First-principles data

1. Ba3SiO (Pnma): Boltzmann equation in r2SCAN+rVV10 relative coherence contribution to the lattice thermal conductivity at room temperature (BTE, r2SCAN) 16.87 %, κ$_{L}$,max/κ$_{L}$,min (r2SCAN+vdW, 300 K) 1.1, κ$_{lat}$ along the lowest-conductivity axis (T = 300 K, r2SCAN+rVV10) 1.45 W/m-K, mean relative phonon linewidth at room temperature (dispersion-corrected r2SCAN) 4.8 %, lattice thermal conductivity (κ$_{xx}$ + κ$_{yy}$ + κ$_{zz}$)/3 at room temperature (r2SCAN, BTE) 1.51 W/m-K [observed: thermal conductivity 1 W/(m K) (polycrystal, 87% dense, 300 K, less the electrons' part, laser flash)]
2. Th2S3-type Ti$_{2}$O$_{3}$: Boltzmann equation in r2SCAN relative coherence contribution to the lattice thermal conductivity at room temperature (BTE, r2SCAN) 2.13 %, r2SCAN Boltzmann-transport lattice thermal conductivity anisotropy (highest/lowest direction) at room temperature 1.85, minimum over directions of the lattice thermal conductivity κ$_{l}$ at room temperature from r2SCAN Boltzmann transport 14.12 W/m-K, mean relative phonon linewidth at room temperature (BTE, r2SCAN) 0.63 %, lattice thermal conductivity (κ$_{xx}$ + κ$_{yy}$ + κ$_{zz}$)/3 at room temperature in r2SCAN 18.71 W/m-K [observed: Ti2O3 (corundum type, R-3c): thermal conductivity 4.4 W/(m K) (298 K, lattice part)]
3. chalcopyrite ZnSiP$_{2}$: Boltzmann equation in r2SCAN relative coherence contribution to the lattice thermal conductivity at room temperature (BTE, r2SCAN) 0.58 %, r2SCAN Boltzmann-transport lattice thermal conductivity anisotropy (highest/lowest direction) at room temperature 1.01, minimum over directions of the lattice thermal conductivity κ$_{l}$ at room temperature from r2SCAN Boltzmann transport 27.62 W/m-K, mean relative phonon linewidth at room temperature (BTE, r2SCAN) 0.62 %, lattice thermal conductivity (κ$_{xx}$ + κ$_{yy}$ + κ$_{zz}$)/3 at room temperature (r2SCAN, BTE) 27.70 W/m-K
4. Zn$_{2}$CdMg$_{2}$Te$_{5}$ (I$\bar{4}$m2): Boltzmann equation in r2SCAN+rVV10 relative coherence contribution to the lattice thermal conductivity at room temperature (BTE, r2SCAN) 2.10 %, r2SCAN Boltzmann-transport lattice thermal conductivity anisotropy (highest/lowest direction) at room temperature 1.71, minimum over directions of the lattice thermal conductivity κ$_{l}$ at room temperature from r2SCAN Boltzmann transport 3.79 W/m-K, mean relative phonon linewidth at room temperature (BTE, r2SCAN) 1.22 %, average κ$_{lat}$ (r2SCAN+vdW, 300 K) 5.6 W/m-K
5. cubic CdF$_{2}$: Boltzmann equation in r2SCAN relative coherence contribution to the lattice thermal conductivity at room temperature (BTE, r2SCAN) 9.15 %, r2SCAN Boltzmann-transport lattice thermal conductivity anisotropy (highest/lowest direction) at room temperature 1.00, minimum over directions of the lattice thermal conductivity κ$_{l}$ at room temperature from r2SCAN Boltzmann transport 4.46 W/m-K, mean relative phonon linewidth at room temperature (BTE, r2SCAN) 7.20 %, lattice thermal conductivity (κ$_{xx}$ + κ$_{yy}$ + κ$_{zz}$)/3 at room temperature in r2SCAN 4.46 W/m-K [observed: thermal conductivity 4.4 W/(m K) (300 K, steady-state longitudinal heat flow)]
6. Co$_{2}$MgO$_{4}$ (P2/m): Boltzmann equation in r2SCAN relative coherence contribution to the lattice thermal conductivity at room temperature (BTE, r2SCAN) 0.73 %, r2SCAN Boltzmann-transport lattice thermal conductivity anisotropy (highest/lowest direction) at room temperature 3.80, minimum over directions of the lattice thermal conductivity κ$_{l}$ at room temperature from r2SCAN Boltzmann transport 12.39 W/m-K, mean relative phonon linewidth at room temperature (BTE, r2SCAN) 0.76 %, lattice thermal conductivity (κ$_{xx}$ + κ$_{yy}$ + κ$_{zz}$)/3 at room temperature (r2SCAN, BTE) 31.51 W/m-K
7. BeZn$_{3}$Te$_{4}$ (P$\bar{4}$3m): Boltzmann equation in r2SCAN+rVV10 relative coherence contribution to the lattice thermal conductivity at room temperature (BTE, r2SCAN) 0.90 %, r2SCAN Boltzmann-transport lattice thermal conductivity anisotropy (highest/lowest direction) at room temperature 1.00, minimum over directions of the lattice thermal conductivity κ$_{l}$ at room temperature from r2SCAN Boltzmann transport 16.42 W/m-K, mean relative phonon linewidth at room temperature (BTE, r2SCAN) 0.66 %, average κ$_{lat}$ (r2SCAN+vdW, 300 K) 16.4 W/m-K
8. ordered W$_{0.25}$Mo$_{0.75}$Se$_{2}$ (P$\bar{6}$m2): Boltzmann equation in r2SCAN+rVV10 (remark: relaxed again to a volume 10% larger than its try's) relative coherence contribution to the lattice thermal conductivity at room temperature (BTE, r2SCAN) 0.15 %, r2SCAN Boltzmann-transport lattice thermal conductivity anisotropy (highest/lowest direction) at room temperature 35.30, κ$_{lat}$ along the lowest-conductivity axis (T = 300 K, r2SCAN+rVV10) 1.42 W/m-K, mean relative phonon linewidth at room temperature (dispersion-corrected r2SCAN) 0.3 %, lattice thermal conductivity (κ$_{xx}$ + κ$_{yy}$ + κ$_{zz}$)/3 at room temperature (r2SCAN, BTE) 33.93 W/m-K
9. B20 RuGe (P2$_{1}$3): Boltzmann equation in r2SCAN relative coherence contribution to the lattice thermal conductivity at room temperature (BTE, r2SCAN) 2.00 %, r2SCAN Boltzmann-transport lattice thermal conductivity anisotropy (highest/lowest direction) at room temperature 1.00, minimum over directions of the lattice thermal conductivity κ$_{l}$ at room temperature from r2SCAN Boltzmann transport 8.95 W/m-K, mode-averaged phonon linewidth normalized by frequency at room temperature with the r2SCAN meta-GGA 0.7 %, lattice thermal conductivity (κ$_{xx}$ + κ$_{yy}$ + κ$_{zz}$)/3 at room temperature in r2SCAN 8.95 W/m-K
10. V$_{2}$MgO$_{5}$ (Cmcm): Boltzmann equation in r2SCAN relative coherence contribution to the lattice thermal conductivity at room temperature (BTE, r2SCAN) 6.98 %, mean relative phonon linewidth at room temperature (BTE, r2SCAN) 2.61 %
11. NdPdBi (F-43m): Boltzmann equation in r2SCAN+rVV10 relative coherence contribution to the lattice thermal conductivity at room temperature (BTE, r2SCAN) 0.71 %, r2SCAN Boltzmann-transport lattice thermal conductivity anisotropy (highest/lowest direction) at room temperature 1.00, minimum over directions of the lattice thermal conductivity κ$_{l}$ at room temperature from r2SCAN Boltzmann transport 5.25 W/m-K, mean relative phonon linewidth at room temperature (dispersion-corrected r2SCAN) 0.9 %, average κ$_{lat}$ (r2SCAN+vdW, 300 K) 5.25 W/m-K
12. pyrite-type MgSe$_{2}$ (Pa$\bar{3}$): Boltzmann equation in r2SCAN+rVV10 relative coherence contribution to the lattice thermal conductivity at room temperature (BTE, r2SCAN) 2.00 %, r2SCAN Boltzmann-transport lattice thermal conductivity anisotropy (highest/lowest direction) at room temperature 1.00, minimum over directions of the lattice thermal conductivity κ$_{l}$ at room temperature from r2SCAN Boltzmann transport 7.39 W/m-K, mean relative phonon linewidth at room temperature (BTE, r2SCAN) 1.10 %, average κ$_{lat}$ (r2SCAN+vdW, 300 K) 7.4 W/m-K
13. SnHgK$_{2}$Se$_{4}$ (I$\bar{4}$2m): Boltzmann equation in r2SCAN relative coherence contribution to the lattice thermal conductivity at room temperature (BTE, r2SCAN) 16.95 %, r2SCAN Boltzmann-transport lattice thermal conductivity anisotropy (highest/lowest direction) at room temperature 2.59, minimum over directions of the lattice thermal conductivity κ$_{l}$ at room temperature from r2SCAN Boltzmann transport 0.44 W/m-K, mean relative phonon linewidth at room temperature (BTE, r2SCAN) 6.74 %, lattice thermal conductivity (κ$_{xx}$ + κ$_{yy}$ + κ$_{zz}$)/3 at room temperature (r2SCAN, BTE) 0.68 W/m-K
14. In$_{7}$Ni$_{3}$ (Im$\bar{3}$m): Boltzmann equation in r2SCAN relative coherence contribution to the lattice thermal conductivity at room temperature (BTE, r2SCAN) 11.95 %, mean relative phonon linewidth at room temperature (BTE, r2SCAN) 3.82 %
15. V$_{2}$CoSe$_{4}$ (C2/m): Boltzmann equation in r2SCAN relative coherence contribution to the lattice thermal conductivity at room temperature (BTE, r2SCAN) 4.15 %, mean relative phonon linewidth at room temperature (BTE, r2SCAN) 1.53 %
16. ScBiTeO$_{6}$ (P$\bar{3}$1c): Boltzmann equation in r2SCAN relative coherence contribution to the lattice thermal conductivity at room temperature (BTE, r2SCAN) 10.86 %, r2SCAN Boltzmann-transport lattice thermal conductivity anisotropy (highest/lowest direction) at room temperature 1.12, minimum over directions of the lattice thermal conductivity κ$_{l}$ at room temperature from r2SCAN Boltzmann transport 3.32 W/m-K, mean relative phonon linewidth at room temperature (BTE, r2SCAN) 1.85 %, lattice thermal conductivity (κ$_{xx}$ + κ$_{yy}$ + κ$_{zz}$)/3 at room temperature in r2SCAN 3.58 W/m-K
17. Ga$_{4}$GeBi$_{2}$Te (I$\bar{4}$2m): Boltzmann equation in r2SCAN+rVV10 relative coherence contribution to the lattice thermal conductivity at room temperature (BTE, r2SCAN) 0.73 %, mean relative phonon linewidth at room temperature (BTE, r2SCAN) 1.01 %
18. Cd2AsI (Pbam): Boltzmann equation in r2SCAN+rVV10 relative coherence contribution to the lattice thermal conductivity at room temperature (BTE, r2SCAN) 15.74 %, r2SCAN Boltzmann-transport lattice thermal conductivity anisotropy (highest/lowest direction) at room temperature 2.18, minimum over directions of the lattice thermal conductivity κ$_{l}$ at room temperature from r2SCAN Boltzmann transport 0.45 W/m-K, mean relative phonon linewidth at room temperature (BTE, r2SCAN) 5.38 %, average κ$_{lat}$ (r2SCAN+vdW, 300 K) 0.73 W/m-K
19. InSc$_{3}$S$_{6}$ (R3): Boltzmann equation in r2SCAN relative coherence contribution to the lattice thermal conductivity at room temperature (BTE, r2SCAN) 10.04 %, r2SCAN Boltzmann-transport lattice thermal conductivity anisotropy (highest/lowest direction) at room temperature 1.14, minimum over directions of the lattice thermal conductivity κ$_{l}$ at room temperature from r2SCAN Boltzmann transport 2.75 W/m-K, mode-averaged phonon linewidth normalized by frequency at room temperature with the r2SCAN meta-GGA 2.3 %, lattice thermal conductivity (κ$_{xx}$ + κ$_{yy}$ + κ$_{zz}$)/3 at room temperature (r2SCAN, BTE) 2.88 W/m-K
20. chalcopyrite CdSnP2 (I-42d): Boltzmann equation in r2SCAN+rVV10 relative coherence contribution to the lattice thermal conductivity at room temperature (BTE, r2SCAN) 1.00 %, r2SCAN Boltzmann-transport lattice thermal conductivity anisotropy (highest/lowest direction) at room temperature 1.02, minimum over directions of the lattice thermal conductivity κ$_{l}$ at room temperature from r2SCAN Boltzmann transport 16.57 W/m-K, mean relative phonon linewidth at room temperature (dispersion-corrected r2SCAN) 0.5 %, lattice thermal conductivity (κ$_{xx}$ + κ$_{yy}$ + κ$_{zz}$)/3 at room temperature (r2SCAN, BTE) 16.69 W/m-K [observed: thermal conductivity 14 W/(m K) (chalcopyrite, 300 K)]
21. Sc$_{2}$ZnO$_{4}$ spinel: Boltzmann equation in r2SCAN relative coherence contribution to the lattice thermal conductivity at room temperature (BTE, r2SCAN) 3.54 %, r2SCAN Boltzmann-transport lattice thermal conductivity anisotropy (highest/lowest direction) at room temperature 1.00, minimum over directions of the lattice thermal conductivity κ$_{l}$ at room temperature from r2SCAN Boltzmann transport 15.31 W/m-K, mean relative phonon linewidth at room temperature (BTE, r2SCAN) 1.76 %, lattice thermal conductivity (κ$_{xx}$ + κ$_{yy}$ + κ$_{zz}$)/3 at room temperature in r2SCAN 15.31 W/m-K